r²SCAN+rVV10 gives AsS3Sr in P2_1/c a shear modulus of 16.8 GPa, a Young's modulus of 43.1 GPa, a Poisson ratio of 0.28, a density of 3.45 g/cm³, a hydrostatic bulk modulus of 33.1 GPa and a universal anisotropy index of 0.46.

r2SCAN meta-GGA predicts that Al3HfTi3 in P6_3/m has a shear modulus of 69.1 GPa, a Young's modulus of 174 GPa, a Poisson ratio of 0.26, a density of 5.64 g/cm³, a hydrostatic bulk modulus of 120 GPa and a universal anisotropy index of 0.02.

r²SCAN+rVV10 gives BaCsP in Pbcn a shear modulus of 11 GPa and a Young's modulus of 29 GPa.

r2SCAN meta-GGA predicts that Ag3CuHf2 in P4mm has a shear modulus of 33.5 GPa, a Young's modulus of 92.8 GPa, a Poisson ratio of 0.38, a density of 11.7 g/cm³, a hydrostatic bulk modulus of 134 GPa and a universal anisotropy index of 15.

r²SCAN+rVV10 predicts that 2H-molybdenum(IV) selenide has a shear modulus of 34.8 GPa, a Young's modulus of 84.7 GPa, a Poisson ratio of 0.22, a density of 6.81 g/cm³, a hydrostatic bulk modulus of 38.5 GPa and a universal anisotropy index of 3.9. Experimentally, it has a density of 6.9 g/cm³ and a bulk modulus of 45.7 GPa.

r2SCAN meta-GGA gives Al3C3Y in R3m a shear modulus of 131 GPa and a Young's modulus of 311 GPa.

r2SCAN meta-GGA gives In3Rh4Zn in P4/mmm a shear modulus of 78.2 GPa, a Young's modulus of 205 GPa, a Poisson ratio of 0.31, a density of 10.9 g/cm³, a hydrostatic bulk modulus of 178 GPa and a universal anisotropy index of 0.19.

r2SCAN meta-GGA gives CdSiSr4 in P2_1/m a shear modulus of 13 GPa and a Young's modulus of 34 GPa.

r2SCAN meta-GGA gives Al4GaIr3La2 in P-4m2 a shear modulus of 24.3 GPa, a Young's modulus of 68.3 GPa, a Poisson ratio of 0.41, a density of 8.94 g/cm³, a hydrostatic bulk modulus of 121 GPa and a universal anisotropy index of 1.3.

r2SCAN meta-GGA predicts that AsO5Pu in C2/c has a shear modulus of 26.4 GPa, a Young's modulus of 65.5 GPa, a Poisson ratio of 0.24, a density of 6.05 g/cm³, a hydrostatic bulk modulus of 22.2 GPa and a universal anisotropy index of 6.9.

r2SCAN meta-GGA gives CuPtSc2 in Fm-3m a shear modulus of 45.7 GPa, a Young's modulus of 122 GPa, a Poisson ratio of 0.34, a density of 8.36 g/cm³, a hydrostatic bulk modulus of 124 GPa and a universal anisotropy index of 0.22.

r2SCAN meta-GGA gives CuY5 in P4/mmm a shear modulus of 24.7 GPa, a Young's modulus of 62.6 GPa, a Poisson ratio of 0.27, a density of 4.80 g/cm³, a hydrostatic bulk modulus of 44.4 GPa and a universal anisotropy index of 1.0.

r²SCAN+rVV10 gives Ba2PdSe in Cmcm a shear modulus of 19.1 GPa, a Young's modulus of 48.6 GPa, a Poisson ratio of 0.27, a density of 5.70 g/cm³, a hydrostatic bulk modulus of 34.4 GPa and a universal anisotropy index of 0.63.

r²SCAN+U gives CoGaO5Sr2 in Cmc2_1 a shear modulus of 53.2 GPa, a Young's modulus of 137 GPa, a Poisson ratio of 0.29, a density of 5.45 g/cm³, a hydrostatic bulk modulus of 105 GPa and a universal anisotropy index of 0.64.

r2SCAN meta-GGA predicts that Mn13Pd7Zn in Imm2 has a shear modulus of 53 GPa and a Young's modulus of 138 GPa.

r²SCAN+U predicts that manganese(II) aluminate in Imma has a shear modulus of 105 GPa, a Young's modulus of 270 GPa, a Poisson ratio of 0.28, a density of 4.16 g/cm³, a hydrostatic bulk modulus of 205 GPa and a universal anisotropy index of 0.28. When MnAl2O4 (Fd-3m) is measured, the shear modulus is 88.7 GPa (single crystal, Brillouin scattering) and the bulk modulus is 200 GPa (single crystal, Brillouin scattering). When MnAl2O4 (spinel, Fd-3m) is measured, the density is 4.04 g/cm³ (X-ray density).

r2SCAN meta-GGA gives Ti4N5 in I4/m a shear modulus of 167 GPa and a Young's modulus of 407 GPa.

r2SCAN meta-GGA predicts that PtRhV6 in Pm-3 has a shear modulus of 111 GPa, a Young's modulus of 288 GPa, a Poisson ratio of 0.30, a density of 9.26 g/cm³, a hydrostatic bulk modulus of 235 GPa and a universal anisotropy index of 0.27.

r2SCAN meta-GGA gives AsGeZr4 in P4/mcc a shear modulus of 92.2 GPa, a Young's modulus of 224 GPa, a Poisson ratio of 0.21, a density of 7.13 g/cm³, a hydrostatic bulk modulus of 130 GPa and a universal anisotropy index of 0.09.

r2SCAN meta-GGA predicts that AuCu6Pd in P4/mmm has a shear modulus of 59.7 GPa, a Young's modulus of 160 GPa, a Poisson ratio of 0.34, a density of 11.2 g/cm³, a hydrostatic bulk modulus of 166 GPa and a universal anisotropy index of 1.1.

r2SCAN meta-GGA gives C3NSc8Se3 in R-3m a shear modulus of 82.7 GPa, a Young's modulus of 200 GPa, a Poisson ratio of 0.21, a density of 4.30 g/cm³, a hydrostatic bulk modulus of 116 GPa and a universal anisotropy index of 0.11.

r2SCAN meta-GGA predicts that Ca2Pt5Si2 in P4/mmm has a shear modulus of 61.2 GPa, a Young's modulus of 161 GPa, a Poisson ratio of 0.31, a density of 12 g/cm³, a hydrostatic bulk modulus of 143 GPa and a universal anisotropy index of 0.27.

r2SCAN meta-GGA gives europium(III) tungstate in C2/c a shear modulus of 34.2 GPa, a Young's modulus of 88.5 GPa, a Poisson ratio of 0.29, a density of 7.32 g/cm³, a hydrostatic bulk modulus of 70.8 GPa and a universal anisotropy index of 0.61. In experiments on it, the density is 7440 kg/m³.

r2SCAN meta-GGA predicts that AsInPd2 in P2_1/c has a shear modulus of 36 GPa and a Young's modulus of 98 GPa.

r²SCAN+rVV10 gives As5Ga in Pna2_1 a shear modulus of 19 GPa and a Young's modulus of 47 GPa.

r2SCAN meta-GGA gives CdNZr2 in Cmcm a shear modulus of 81 GPa and a Young's modulus of 203 GPa.

r2SCAN meta-GGA gives TmMoO4Br in P-1 a shear modulus of 28.2 GPa, a Young's modulus of 73.4 GPa, a Poisson ratio of 0.30, a density of 5.63 g/cm³, a hydrostatic bulk modulus of 60.2 GPa and a universal anisotropy index of 1.2.

r2SCAN meta-GGA gives Au2RhZn in P4/mmm a shear modulus of 52.1 GPa, a Young's modulus of 142 GPa, a Poisson ratio of 0.36, a density of 15 g/cm³, a hydrostatic bulk modulus of 173 GPa and a universal anisotropy index of 0.97.

r2SCAN meta-GGA predicts that ScTiAu4 in P4/mmm has a shear modulus of 50.1 GPa, a Young's modulus of 135 GPa, a Poisson ratio of 0.35, a density of 13.9 g/cm³, a hydrostatic bulk modulus of 148 GPa and a universal anisotropy index of 2.7.

r²SCAN+U predicts that Cu5I2O12 in C2/m has a shear modulus of 32 GPa and a Young's modulus of 79 GPa.

r2SCAN meta-GGA gives AlLaO8P2 in P-3 a shear modulus of 66.8 GPa, a Young's modulus of 155 GPa, a Poisson ratio of 0.16, a density of 4.25 g/cm³, a hydrostatic bulk modulus of 70.9 GPa and a universal anisotropy index of 0.60.

r2SCAN meta-GGA gives RbF·H2O in Pnma a shear modulus of 9.0 GPa, a Young's modulus of 23.8 GPa, a Poisson ratio of 0.32, a density of 2.94 g/cm³, a hydrostatic bulk modulus of 22.4 GPa and a universal anisotropy index of 0.76.